Simulation summary

## In1 N2 Zr1 (space group P4/mmm, No. 123)
PBEsol results
isotropically averaged linear thermal expansion coefficient (TEC) at 300 K: 9.614 ppm/K
Grüneisen parameter at 300 K: 2.021
constant-pressure heat capacity (Cp) at 300 K: 86.64 J/(mol K)
entropy at 298.15 K: 94.16 J/(mol K)

## NbV3Fe4Sb4 (space group P-43m)
PBEsol results
isotropically averaged linear thermal expansion coefficient (TEC) at 300 K: 7.218 ppm/K
Grüneisen parameter at 300 K: 1.653
constant-pressure heat capacity (Cp) at 300 K: 274.4 J/(mol K)
entropy at 298.15 K: 326.5 J/(mol K)

## potassium iodide (KI) (space group Fm-3m, No. 225)
PBEsol results
isotropically averaged linear thermal expansion coefficient (TEC) at 300 K: 40.15 ppm/K
Grüneisen parameter at 300 K: 1.591
constant-pressure heat capacity (Cp) at 300 K: 52.08 J/(mol K)
entropy at 298.15 K: 106.02 J/(mol K)
measured: linear thermal expansion coefficient 42.6 10⁻⁶/K (313 K), Grüneisen parameter 1.63 (298.15 K, thermodynamic), heat capacity 52.93 J/(mol K) (298 K), standard entropy 104.35 J/(mol K) (298 K)

## CsCl-type CsI (space group Pm-3m)
PBEsol results
isotropically averaged linear thermal expansion coefficient (TEC) at 300 K: 50.21 ppm/K
Grüneisen parameter at 300 K: 2.144
constant-pressure heat capacity (Cp) at 300 K: 54.44 J/(mol K)
entropy at 298.15 K: 122.84 J/(mol K)
measured: linear thermal expansion coefficient 48.6 10⁻⁶/K (CsCl type), Grüneisen parameter 2.01 (CsCl type, 270 K, thermal expansion), heat capacity 52.18 J/(mol K) (293 K), standard entropy 123.1 J/(mol K) (B2, 298.15 K)

## A15 Mo3Ge
PBEsol results
isotropically averaged linear thermal expansion coefficient (TEC) at 300 K: 6.288 ppm/K
Grüneisen parameter at 300 K: 1.853
constant-pressure heat capacity (Cp) at 300 K: 94.44 J/(mol K)
entropy at 298.15 K: 113.40 J/(mol K)

## Ir3 Rh1 (space group Pm-3m, No. 221)
PET-OMAD-S (machine-learned potential) results
isotropically averaged linear thermal expansion coefficient (TEC) at 300 K: 6.797 ppm/K
Grüneisen parameter at 300 K: 2.640
constant-pressure heat capacity (Cp) at 300 K: 96.56 J/(mol K)
entropy at 298.15 K: 133.04 J/(mol K)
measured: Ir0.75Rh0.25 (alloy, Fm-3m): linear thermal expansion coefficient 7.63 10⁻⁶/K (295 to 403 K, push-rod dilatometry)

## B2 MgAg (space group Pm-3m), at 2.5 GPa
PBEsol results
isotropically averaged linear thermal expansion coefficient (TEC) at 300 K: 17.37 ppm/K
Grüneisen parameter at 300 K: 1.914
constant-pressure heat capacity (Cp) at 300 K: 48.76 J/(mol K)
entropy at 298.15 K: 72.80 J/(mol K)
measured: MgAg (Pm-3m) at ambient pressure: heat capacity 48.8 J/(mol K) (290 to 373 K); MgAg (Pm-3m) at ambient pressure: linear thermal expansion coefficient 21 10⁻⁶/K (293 K)

## Al4 As1 N3 (space group P-43m, No. 215)
PBEsol results
isotropically averaged linear thermal expansion coefficient (TEC) at 300 K: 4.411 ppm/K
Grüneisen parameter at 300 K: 0.828
constant-pressure heat capacity (Cp) at 300 K: 148.08 J/(mol K)
entropy at 298.15 K: 126.80 J/(mol K)

## gold (Au), at p = 6 GPa
PBEsol results
isotropically averaged linear thermal expansion coefficient (TEC) at 300 K: 11.42 ppm/K
Grüneisen parameter at 300 K: 2.906
constant-pressure heat capacity (Cp) at 300 K: 25.33 J/(mol K)
entropy at 298.15 K: 45.55 J/(mol K)
measured: Au (Fm-3m) at ambient pressure: linear thermal expansion coefficient 14.2 10⁻⁶/K (at STP); Au (fcc, Fm-3m) at ambient pressure: Grüneisen parameter 2.95 (298 K), heat capacity 25.2 J/(mol K) (293 K), standard entropy 47.4 J/(mol K) (298 K)

## AlB2-type TiB2 (space group P6/mmm)
PBEsol results
isotropically averaged linear thermal expansion coefficient (TEC) at 300 K: 4.628 ppm/K
Grüneisen parameter at 300 K: 1.274
constant-pressure heat capacity (Cp) at 300 K: 43.68 J/(mol K)
entropy at 298.15 K: 26.922 J/(mol K)
measured: linear thermal expansion coefficient 7.8 10⁻⁶/K (mean coefficient), heat capacity 44.15 J/(mol K) (298.15 K), standard entropy 28.5 J/(mol K) (hexagonal, 298 K)

## B2 YAg
PET-OMAD-S (machine-learned potential) results
isotropically averaged linear thermal expansion coefficient (TEC) at 300 K: 16.30 ppm/K
Grüneisen parameter at 300 K: 1.875
constant-pressure heat capacity (Cp) at 300 K: 50.22 J/(mol K)
entropy at 298.15 K: 91.74 J/(mol K)

## γ-copper(I) iodide (CuI)
PBEsol results
isotropically averaged linear thermal expansion coefficient (TEC) at 300 K: 13.94 ppm/K
Grüneisen parameter at 300 K: 1.341
constant-pressure heat capacity (Cp) at 300 K: 49.38 J/(mol K)
entropy at 298.15 K: 88.90 J/(mol K)
measured: linear thermal expansion coefficient 19.2 10⁻⁶/K, heat capacity 54.1 J/(mol K) (298 K), standard entropy 96.7 J/(mol K) (298 K)

## BaSr3O4 (space group Pm-3m)
PET-OMAD-S (machine-learned potential) results
isotropically averaged linear thermal expansion coefficient (TEC) at 300 K: 15.41 ppm/K
Grüneisen parameter at 300 K: 1.849
constant-pressure heat capacity (Cp) at 300 K: 188.24 J/(mol K)
entropy at 298.15 K: 252.72 J/(mol K)

## Al1 B1 N2 (space group P-4m2, No. 115)
PBE results
isotropically averaged linear thermal expansion coefficient (TEC) at 300 K: 3.726 ppm/K
Grüneisen parameter at 300 K: 1.079
constant-pressure heat capacity (Cp) at 300 K: 52.80 J/(mol K)
entropy at 298.15 K: 30.528 J/(mol K)

## zinc-blende CdS (space group F-43m)
PBEsol results
isotropically averaged linear thermal expansion coefficient (TEC) at 300 K: 3.612 ppm/K
Grüneisen parameter at 300 K: 0.433
constant-pressure heat capacity (Cp) at 300 K: 46.32 J/(mol K)
entropy at 298.15 K: 72.66 J/(mol K)
measured: CdS (P63mc): heat capacity 48.68 J/(mol K) (298.15 K); CdS (wurtzite, P63mc): linear thermal expansion coefficient 4 10⁻⁶/K, Grüneisen parameter -0.8 (low-temperature limit, from thermal expansion), standard entropy 71 J/(mol K) (298 K)

## C1 N3 Zr4 (space group Pm-3m, No. 221)
PET-OMAD-S (machine-learned potential) results
isotropically averaged linear thermal expansion coefficient (TEC) at 300 K: 6.400 ppm/K
Grüneisen parameter at 300 K: 1.661
constant-pressure heat capacity (Cp) at 300 K: 156.40 J/(mol K)
entropy at 298.15 K: 145.76 J/(mol K)

## OsSi (space group Pm-3m)
PET-OMAD-S (machine-learned potential) results
isotropically averaged linear thermal expansion coefficient (TEC) at 300 K: 8.189 ppm/K
Grüneisen parameter at 300 K: 2.404
constant-pressure heat capacity (Cp) at 300 K: 45.30 J/(mol K)
entropy at 298.15 K: 54.14 J/(mol K)

## rock-salt ScS (space group Fm-3m)
PBEsol results
isotropically averaged linear thermal expansion coefficient (TEC) at 300 K: 12.44 ppm/K
Grüneisen parameter at 300 K: 1.879
constant-pressure heat capacity (Cp) at 300 K: 46.32 J/(mol K)
entropy at 298.15 K: 52.80 J/(mol K)

## niobium phosphide (NbP) (space group I41md, No. 109)
PET-OMAD-S (machine-learned potential) results
isotropically averaged linear thermal expansion coefficient (TEC) at 300 K: 6.773 ppm/K
Grüneisen parameter at 300 K: 1.542
constant-pressure heat capacity (Cp) at 300 K: 43.68 J/(mol K)
entropy at 298.15 K: 45.60 J/(mol K)

## Ti3Ru2Os (space group P-3m1)
PBEsol results
isotropically averaged linear thermal expansion coefficient (TEC) at 300 K: 6.071 ppm/K
Grüneisen parameter at 300 K: 1.680
constant-pressure heat capacity (Cp) at 300 K: 138.24 J/(mol K)
entropy at 298.15 K: 159.30 J/(mol K)

## D022 titanium trialuminide (TiAl3)
PBEsol results
isotropically averaged linear thermal expansion coefficient (TEC) at 300 K: 10.55 ppm/K
Grüneisen parameter at 300 K: 1.494
constant-pressure heat capacity (Cp) at 300 K: 89.88 J/(mol K)
entropy at 298.15 K: 89.52 J/(mol K)
measured: linear thermal expansion coefficient 14 10⁻⁶/K, heat capacity 98.38 J/(mol K) (298 K), standard entropy 92.4 J/(mol K) (powder, 298.15 K, adiabatic calorimetry)

## rock-salt RbF (space group Fm-3m)
PBEsol results
isotropically averaged linear thermal expansion coefficient (TEC) at 300 K: 33.85 ppm/K
Grüneisen parameter at 300 K: 1.656
constant-pressure heat capacity (Cp) at 300 K: 50.52 J/(mol K)
entropy at 298.15 K: 80.46 J/(mol K)
measured: linear thermal expansion coefficient 27 10⁻⁶/K (rock-salt), Grüneisen parameter 1.4 (NaCl structure, from thermal data), heat capacity 50.7 J/(mol K) (298 K), standard entropy 75.3 J/(mol K) (rock-salt, 298 K)

## W (space group Im-3m)
PBEsol results
isotropically averaged linear thermal expansion coefficient (TEC) at 300 K: 4.405 ppm/K
Grüneisen parameter at 300 K: 1.696
constant-pressure heat capacity (Cp) at 300 K: 24.19 J/(mol K)
entropy at 298.15 K: 33.02 J/(mol K)
measured: linear thermal expansion coefficient 4.6 10⁻⁶/K (bcc, 300 K), Grüneisen parameter 1.62 (derived from expansion, compressibility and heat capacity), heat capacity 23.9 J/(mol K) (bcc, 273 K), standard entropy 33.5 J/(mol K) (bcc, 298 K)

## AlN (space group Fm-3m)
PET-OMAD-S (machine-learned potential) results
isotropically averaged linear thermal expansion coefficient (TEC) at 300 K: 7.733 ppm/K
Grüneisen parameter at 300 K: 1.826
constant-pressure heat capacity (Cp) at 300 K: 32.74 J/(mol K)
entropy at 298.15 K: 20.84 J/(mol K)
measured: AlN (P63mc): linear thermal expansion coefficient 4.4 10⁻⁶/K (ceramic, >99.8% purity), standard entropy 20.17 J/(mol K) (298.15 K); AlN (wurtzite, P63mc): heat capacity 30.1 J/(mol K) (298 K)